First-principles data

Compound, Symmetry, Theory, Volume [Å³/atom], expt.
NaNb3O5F6, P6322, r2SCANh, 15.2, -
orthorhombic CaCO3 (calcium carbonate), C222_1, DFT-r2SCAN, 10.1, CaCO3 (R-3c): volume 12.20 Å³/atom (diffraction)
orthorhombic GaAl2N3, Cmc2_1, DFT-r2SCAN, 10.7, -
hexagonal YNi2Al3, P6/mmm, DFT-r2SCAN, 15.7, -
monoclinic In2Ga3P4As, Cm, DFT-HSE06, 22.8, -
rhombohedral Cs5InPb8, R-3m, DFT-r2SCAN, 44.9, -
CsK2Ag3C6, C2/m, DFT-PBEsol, 25.8, -
rhombohedral BaSrF2, R-3m, DFT-r2SCAN, 28.4, -